Computed values

compound & symmetry & system & method & remark & result & measured \\
\hline
TaCuCo4 & F-43m, no. 216 & - & DFT-r2SCAN & - & volume 12.1 Å³ per atom & - \\
sodium hexanitritoiridate(III) & R-3m, no. 166 & - & DFT-r2SCAN & - & hole mass (in the ab plane) 3.5 m_e; hole mass (along c) 2.0 m_e & - \\
YInTe2 & Pmmn & - & r2SCAN+rVV10 & - & energy above hull 61 meV/atom; cohesive energy 4.10 eV/atom; density 5.78 g/cm³; formation energy with spin-orbit coupling -1.092 eV/atom & - \\
Sc2ZrRh3 & P4/mmm, no. 123 & - & DFT-r2SCAN & - & absorption of a small sphere in water (400 to 700 nm) 19 μm²/μm³; absorption of a small sphere in water (700 to 1350 nm) 7.2 μm²/μm³ & - \\
Ba3Ni4Ga4 & I-43m, no. 217 & - & DFT-r2SCAN & - & plasma frequency 3.04 eV; rms Fermi velocity 3.15 ×10⁵ m/s; resistivity times mean free path 18.4 ×10⁻¹⁶ Ω m² & - \\
Ba3SeF3 & R-3 & - & r2SCAN+rVV10 & - & field gradient Vzz (F) -0.73 ×10²¹ V/m²; field gradient's asymmetry (F) 0.14 & - \\
ordered LaCu2In0.5Al1.5 & P-4m2, no. 115 & - & DFT-r2SCAN & - & mean Bader basin volume (La) 22.5 Å³; mean Bader basin volume (Cu) 21.5 Å³; mean Bader basin volume (In) 22.5 Å³; mean Bader basin volume (Al) 13.6 Å³ & - \\
Al2GeTe & I-42d, no. 122 & - & r2SCAN+rVV10 shifted to the HSE06 gap & - & theoretical onset above band gap 0.81 eV; onset of direct absorption at 10 per μm 2.80 eV; direct absorption at 589 nm 0.018 per μm; efficiency of an ideal solar cell 0.5 μm thick by direct absorption 9.0 % & - \\
β-cadmium diphosphide & P43212, no. 96 & - & HSE06+D3 & - & theoretical band gap 2.13 eV & band gap 2.02 eV (single crystal, 293 K) \\
ordered Mg0.5Zn0.5Te & P-4m2, no. 115 & missing Zn atom & r2SCAN+rVV10 with HSE06 band edges & further charges may be stable & transition level above valence band (-1/-2) 1.15 eV; transition level below conduction band (-1/-2) 1.40 eV & - \\
FrAgCu2Se2 & C2/m, no. 12 & +2% biaxial strain in the (010) plane, other dimensions held & DFT-PBEsol & - & energy relative to the unstrained cell 2.889 meV/atom; mean in-plane stress, positive in tension 0.706 GPa & - \\
MgAlF6 & Fm-3m, no. 225 & - & DFT-r2SCAN & - & interband ε2 (3 eV) 0.12; interband ε2 (5 eV) 0.00 & - \\
CrNb3(PO4)6 & R3, no. 146 & - & r2SCAN+U & - & bulk over shear modulus 1.53; longitudinal sound speed 6.32 km/s; transverse sound speed 3.73 km/s; mean sound speed 4.14 km/s; Debye temperature 511 K; minimum lattice thermal conductivity 1.3 W/(m K) & - \\
Ga2AlAsTe3 & Cm & (001) surface & r2SCAN+rVV10 & - & surface energy 0.51 J/m² & - \\
Ni3IrGa4 & I4/mmm, no. 139 & - & DFT-r2SCAN & - & resistivity times mean free path along worst axis 20.8 ×10⁻¹⁶ Ω m²; spin polarisation of current 29 % & - \\
anatase TiO2 & I41/amd & +2% biaxial strain in the (001) plane, other dimensions held & DFT-PBEsol & without LO-TO splitting & top optical phonon 567 cm⁻¹ & unstrained TiO2 (anatase, I41/amd): highest zone-centre phonon 639 cm⁻¹ (powder, Raman) \\
C2H5N3S2 & P21/c, no. 14 & - & r2SCAN+rVV10 & - & net moment 0.00 μB per atom & - \\
SrPdPtBi2 & P21/m, no. 11 & - & DFT-HSE06 & - & theoretical band gap with spin-orbit coupling 0.00 eV & - \\
chalcopyrite cadmium silicon diarsenide & - & (110) facet & the study of adsorption in HSE06+D4 (starting from r2SCAN+rVV10's structures) & - & adsorption energy of O by HSE06+D4 0.13 eV; adsorption energy of S by HSE06+D4 -0.38 eV; adsorption energy of O less that of S by HSE06+D4 0.507 eV & - \\
LiVO(PO4)·2H2O & Cmce, no. 64 & - & r2SCAN+U & - & quadrupole coupling size (V) 10.3 MHz; highest NQR line (V) 2.22 MHz; field gradient Vzz (P) 0.65 ×10²¹ V/m²; field gradient's asymmetry (P) 0.99 & - \\
BaPt(BO3)2 & R-3, no. 148 & at 600 K & DFT-r2SCAN & - & frequency below which heat is carried (50%) 56 cm-1; frequency below which heat is carried (90%) 152 cm-1 & - \\
melt-quenched amorphous aluminum silicon titanium oxide (Si/(Al+Si+Ti) = 0.22, Ti/(Al+Si+Ti) = 0.18) & - & - & r2SCAN+rVV10 & a learned potential made the glass & harmonic heat capacity (500 K) 0.956 J/(g K); harmonic heat capacity (600 K) 1.01 J/(g K) & - \\
amorphous Hf37Zr33Al30 oxynitride with 15% N & - & - & DFT-r2SCAN & a learned potential made the glass & static dielectric constant 19.764 & - \\
RbCeSeS & R3m, no. 160 & - & r2SCAN+rVV10 & - & energy of formation -2.07 eV per atom & - \\
Ca4Ag3Au2 & P-3m1, no. 164 & - & DFT-r2SCAN & - & permittivity at 633 nm (ε1) -9.9; permittivity at 633 nm (ε2) 9.7 & - \\
Ba3In2Ga2 & Immm & - & DFT-r2SCAN & - & theoretical band gap 0.00 eV & - \\
Cu2CdSnSe2S2 & C2, no. 5 & self-localized electron & DFT-r2SCAN & no self-trapped carrier was found & trapping energy 0.00 eV & - \\
HfNb2Zn & P4/mmm, no. 123 & - & DFT-r2SCAN & - & wavelength (dip in reflectance) 520 nm; reflectance (dip in reflectance) 55 % & - \\
BaTaSe3 & P63/mmc & (10-10) surface, ending in Se over Ba & r2SCAN+rVV10 & - & surface energy 0.38 J/m² & - \\
Ba3PbSn2O9 & P-3m1, no. 164 & - & DFT-HSE06 & - & theoretical band gap 1.33 eV & - \\
MgPd8 & I4/mmm, no. 139 & (110) facet, 11.7 Å film & DFT (LDA) & - & work function 5.41 eV & - \\
Sr2Ag3Au & Cm, no. 8 & (001) facet, outermost layer SrAu, subsurface Ag & DFT-r2SCAN & - & work function 2.55 eV & - \\